{"compound": "monoclinic BaLiPO4", "space_group": "Cc, monoclinic", "method": "DFT (r2SCAN)", "theoretical largest energy gap near the Fermi level [eV]": 5.234, "theoretical energy gap between occupied and unoccupied states [eV]": 5.234}
{"compound": "Ga6P2AsSb3", "space_group": "P1", "method": "hybrid DFT (HSE06)", "theoretical largest energy gap near the Fermi level [eV]": 0.683, "theoretical energy gap between occupied and unoccupied states [eV]": 0.683}
{"compound": "triclinic Ca5Ge3O11", "space_group": "P-1, triclinic", "system": "Bi on the Ge site (BiGe) (site 3 of 3), 1/6 substitution", "method": "hybrid DFT (HSE06)", "theoretical largest energy gap near the Fermi level [eV]": 2.084, "theoretical energy gap between occupied and unoccupied states [eV]": 1.874, "net spin magnetization integrated over the cell [μB]": 1, "largest single-site spin moment (m_max) [μB]": 0.348}
{"compound": "orthorhombic SbTaO4", "space_group": "Pnna, orthorhombic", "system": "N on the O site (NO) (2-fold site), 6.25% N doping", "method": "DFT (r2SCAN)", "remark": "doubtful", "theoretical largest energy gap near the Fermi level [eV]": 1.589, "expt.": "undoped SbTaO4 (phase not stated): band gap = 3.7 eV (powder)"}
{"compound": "Bi2InS4I", "space_group": "C2/m", "method": "DFT (r2SCAN)", "theoretical largest energy gap near the Fermi level [eV]": 1.632, "theoretical energy gap between occupied and unoccupied states [eV]": 1.632}
{"compound": "Mo3S2Se4", "system": "As on the S site (AsS) (site 2 of 2) in a sheet, 25% As doping", "method": "hybrid DFT (HSE06)", "theoretical largest energy gap near the Fermi level [eV]": 1.696, "theoretical energy gap between occupied and unoccupied states [eV]": 0.000}
{"compound": "hexagonal ZnTe", "space_group": "P6422, hexagonal", "method": "N12", "theoretical largest energy gap near the Fermi level [eV]": 0.467, "theoretical energy gap between occupied and unoccupied states [eV]": 0.467, "expt.": "ZnTe (F-43m): band gap = 2.2 eV (approximate)"}
{"compound": "FeSi-type RuSi", "method": "hybrid DFT (HSE06)", "theoretical largest energy gap near the Fermi level [eV]": 0.767, "theoretical energy gap between occupied and unoccupied states [eV]": 0.767, "expt.": "band gap = 0.26 eV (electrical transport)"}
{"compound": "Ca2SnO4", "space_group": "Pbam", "system": "W substituting for Sn, 1 in 4", "method": "hybrid DFT (HSE06)", "remark": "doubtful: the moment doesn't fit the electron count, so bands are partly filled on this k-mesh", "theoretical largest energy gap near the Fermi level [eV]": 2.643, "theoretical energy gap between occupied and unoccupied states [eV]": 0.000, "net spin magnetization integrated over the cell [μB]": 1, "largest single-site spin moment (m_max) [μB]": 0.927, "expt.": "undoped Ca2SnO4 (Pbam): band gap = 5.05 eV"}
{"compound": "rhombohedral Ag3SbSe3", "space_group": "R-3, rhombohedral", "method": "hybrid DFT (HSE06)", "theoretical largest energy gap near the Fermi level [eV]": 1.073, "theoretical energy gap between occupied and unoccupied states [eV]": 1.073}
{"compound": "tetragonal Ga3Fe", "space_group": "P42/mnm, tetragonal", "system": "Bi on the Ga site (BiGa) (3-fold site), 1/24 substitution", "method": "hybrid DFT (HSE06)", "theoretical largest energy gap near the Fermi level [eV]": 0.572, "theoretical energy gap between occupied and unoccupied states [eV]": 0.572}
{"compound": "ZnGeN2", "space_group": "R3m", "system": "neutral N vacancy (next to 3 Ge and 1 Zn), 28-atom cell", "method": "PBEsol+D3", "theoretical largest energy gap near the Fermi level [eV]": 0.576, "theoretical energy gap between occupied and unoccupied states [eV]": 0.000, "expt.": "ZnGeN2 (Pna21): band gap = 3.4 eV (vapor-liquid-solid grown, photoluminescence)"}
{"compound": "orthorhombic In3Sc5N8", "space_group": "Cmmm, orthorhombic", "system": "neutral Sc-on-In antisite (ScIn) (site 3 of 3), 32-atom supercell", "method": "hybrid DFT (HSE06)", "theoretical largest energy gap near the Fermi level [eV]": 1.729, "theoretical energy gap between occupied and unoccupied states [eV]": 1.729}
{"compound": "hexagonal InCa3N3", "space_group": "P63/m, hexagonal", "system": "neutral vacancy on the Ca sublattice (VCa), 28-atom supercell", "method": "hybrid DFT (HSE06)", "remark": "doubtful", "theoretical largest energy gap near the Fermi level [eV]": 0.820}
{"compound": "rhombohedral MgTe", "space_group": "R3m, rhombohedral", "system": "Cl on the Te site (ClTe) (site 3 of 3), 1/12 substitution", "method": "hybrid DFT (HSE06)", "theoretical largest energy gap near the Fermi level [eV]": 2.399, "theoretical energy gap between occupied and unoccupied states [eV]": 0.000, "expt.": "undoped MgTe (phase not stated): band gap = 3.49 eV"}
{"compound": "monoclinic Cu2RbCs3P2", "space_group": "Pm, monoclinic", "system": "Si on the P site (SiP) (10-fold site), 1/8 substitution", "method": "HISS", "theoretical largest energy gap near the Fermi level [eV]": 1.132, "theoretical energy gap between occupied and unoccupied states [eV]": 1.132, "net spin magnetization integrated over the cell [μB]": 1, "largest single-site spin moment (m_max) [μB]": 0.221}